MnZnSiO4 (Cmcm) was studied in r2SCAN+U, where its bulk modulus B_0 equals 152 GPa.
V2MoZrN4 (P-6m2) was studied in DFT-PBEsol, where its C33 equals 630.5 GPa, its C44 equals 199.6 GPa, its Hill-averaged Poisson ratio equals 0.261, its polycrystalline longitudinal sound velocity equals 8.665 km/s, its aggregate shear-wave velocity V_S equals 4.931 km/s and its Debye temperature (elastic) equals 765.1 K.
Experimentally, C (Fd-3m) has a zone-centre TO phonon of 1332 cm⁻¹ (diamond, first-order Raman shift) and a zone-centre LO phonon of 1332 cm⁻¹ (diamond). Within r2SCAN+rVV10, diamond (C) is found to have a TO(Γ) frequency of 1326 cm-1 and a ν_LO(Γ) of 1326 cm-1.
Within DFT (r2SCAN), CoFeZrSc (F-43m) is found to have a first-neighbor distance r(Sc–Co) of 2.74 angstrom, a first-neighbor distance r(Sc–Fe) of 2.74 angstrom and a first-neighbor distance r(Zr–Fe) of 2.74 angstrom.
Sr22Nb10O47 (P1) was studied in DFT (r2SCAN), where its bulk modulus B_0 equals 91 GPa.
ScLa3Se4 (Cmmm) was studied in r2SCAN+rVV10, where its C44 equals 18.1 GPa, its C55 equals 82.8 GPa and its C66 equals 13.9 GPa.
NiAu2F8 (P21/c) (at 300 K) was studied in r2SCAN+U, where its median heat-carrier speed in the least thermally conductive direction equals 0.93 km/s and its median lifetime of heat-carrying phonons along the direction of lowest thermal conductivity equals 9.5 ps.
Within DFT (r2SCAN), Al8TiSc3 (R3m) is found to have a density of states at the Fermi level of 0.42 per eV per atom.
Within DFT (r2SCAN), Zr2Sc6N (C2/c) is found to have a highest magnetic moment on any atom of 0.23 μ_B, a μ_0M_s of 0.18 T, a magnitude of the spin polarization at the Fermi level of 6 % and an energy by which FM order is favored over the best competing order of 5 meV per magnetic atom.
GaCo4V3 (P4/mmm) was studied in DFT (r2SCAN), where its worst-axis resistivity scaling figure of merit ρ_0 × λ equals 37.8 ×10⁻¹⁶ Ω m² and its spin polarization P of the electric current equals 95 %.
Experiment gives UPS (P4/nmm) a saturation moment per atom of 0.3467 μB (5 K, spontaneous moment from easy-axis magnetisation). UPS (P4/nmm) was studied in LDA+SOC, where its magnetic moment equals 0.17 Bohr magnetons per atom.
V3HfO9 (Cc) was studied in r2SCAN+U, where its D_calc equals 4.44 g/cc and its energy relative to competing phases equals 48 meV per atom.
Within r2SCAN+U, Ba2YFe3O8 (P4/mmm) is found to have an average on-site IFC (Ba) of 130 N/m, an average on-site IFC (Y) of 172 N/m, an average on-site IFC (Fe) of 259 N/m and an average on-site IFC (O) of 157 N/m.
Within r2SCAN+rVV10 shifted to the HSE06 gap, Sr6AsN2Cl3 (C2/m) is found to have a calculated absorption onset energy minus bandgap of 0.16 eV, a photon energy at which the direct absorption coefficient reaches 10 μm⁻¹ of 3.01 eV, a direct absorption coefficient at 589 nm of 0.00 per μm and an ideal solar cell efficiency η (thickness L = 0.5 μm, direct absorption) of 9.8 %.
Within DFT (r2SCAN), NbNi3Pt4 (I4/mmm) is found to have a C11 of 339 GPa, a C12 of 193 GPa, a C13 of 184 GPa, a C33 of 320 GPa, a C44 of 118 GPa and a C66 of 144 GPa.
Within PET-OMat-S (machine-learned potential), YZn2Al2 (I4/mmm) is found to have a modulus of rigidity (Hill average) of 43.84 GPa, a polycrystalline Young's modulus (Hill) of 111.1 GPa, a C11 of 118.8 GPa, a C12 of 56.31 GPa, a C13 of 60.25 GPa and a C33 of 126.1 GPa.
Within DFT-PBEsol, PdPtHf4 (P4/mmm) is found to have a bulk modulus B_0 of 156 GPa.
Pb_Tl in Tl3BSe3 (P2_1/m) (Wyckoff 4f, x = 0.27, y = 0.56, z = 0.67, most favourable chemical potentials for this defect) was studied in r2SCAN+rVV10 with HSE06 band edges, where its defect formation energy E^f for a mid-gap Fermi level equals 0.75 eV.
PdNi3Ti2HfAs4 (Pm) was studied in DFT (r2SCAN), where its mean Bader atomic volume of hafnium equals 13.2 Å³, its mean Bader atomic volume of titanium equals 10.4 Å³, its mean Bader atomic volume of nickel equals 12.6 Å³, its mean Bader atomic volume of palladium equals 17.4 Å³ and its mean Bader atomic volume of arsenic equals 20.0 Å³.
Sn2Ni2Ce (I4/mmm) was studied in DFT (r2SCAN), where its absorptive part ε_2 of the complex permittivity for 633 nm light equals 9.4.
InHf3B (Pm-3m) was studied in optB88-vdW, where its E_form equals -0.39 eV atom⁻¹.
Within hybrid DFT (HSE06), SrCaSeS3 (Aem2) is found to have a mixing enthalpy with respect to P4/nbm SrCaSe4 and P4/nbm SrCaS4 of 14.21 meV per atom.
Fd-3m Bi2Sn2O7(110) on F-43m CdSe(110) was studied in r2SCAN+rVV10, where its work of separation W_sep equals 0.501 J/m2, its minimum interfacial distance equals 2.36 angstrom and its interfacial dipole shift equals -0.111 eV.
Al4Pd2Sc5 (Pbam) was studied in DFT (r2SCAN), where its imaginary part of the interband dielectric function at 0.5 eV equals 63, its imaginary part of the interband dielectric function at 0.75 eV equals 38, its imaginary part of the interband dielectric function at 1 eV equals 36, its imaginary part of the interband dielectric function at 1.25 eV equals 27, its imaginary part of the interband dielectric function at 1.5 eV equals 25 and its imaginary part of the interband dielectric function at 2 eV equals 21.
Ti2V3C4 (C2/m) was studied in DFT (r2SCAN), where its intrinsic resistivity at 300 K equals 39.0 uOhm cm.
Fe3Mn (Pmma) (+4.5% [100] uniaxial strain) was studied in DFT (r2SCAN), where its volume per atom equals 12.6 Å^3/atom.
Within DFT (r2SCAN), ZnHf4Mg (P4/mmm) is found to have a volume-normalised absorption cross-section of a small spherical particle in water over 400–700 nm of 13 μm²/μm³ and a volume-normalised absorption cross-section of a small spherical particle in water over 700–1350 nm of 4.3 μm²/μm³.
the 3C-SiC(100)–PdBi2 interface was studied in r2SCAN with HSE06 band edges (remark: this method failed its lab check), where its Schottky barrier to the conduction band equals 0.53 eV and its Schottky barrier to the valence band equals 1.69 eV.
V5NbSb2 (P-4m2) was studied in DFT (r2SCAN), where its worst-axis resistivity scaling figure of merit ρ_0 × λ equals 36.6 ×10⁻¹⁶ Ω m².
ZnCdGe2P4 (I-4) (temperature: 600, bands: hse06, doping: 20) was studied in Boltzmann transport with scattering in proportion to the density of states (r2SCAN's bands fitted to HSE06's, with spin-orbit coupling), where its Seebeck coefficient at 600 K and an electron concentration of 10²⁰ cm⁻³ with a scattering rate proportional to the density of states equals -70 μV K⁻¹ and its Seebeck coefficient α at 600 K for 10²⁰ cm⁻³ hole doping with relaxation time τ ∝ 1/DOS equals 146 μV K⁻¹.
Ni3VTe4 (P-43m) was studied in DFT (r2SCAN), where its imaginary part of the interband dielectric function at 0.5 eV equals 27, its imaginary part of the interband dielectric function at 0.75 eV equals 21, its imaginary part of the interband dielectric function at 1 eV equals 21, its imaginary part of the interband dielectric function at 1.25 eV equals 16, its imaginary part of the interband dielectric function at 1.5 eV equals 15 and its imaginary part of the interband dielectric function at 2 eV equals 14.
Pu2PaThAs4 (P2/m) was studied in r2SCAN+rVV10, where its calculated E_gap equals 0.00 eV.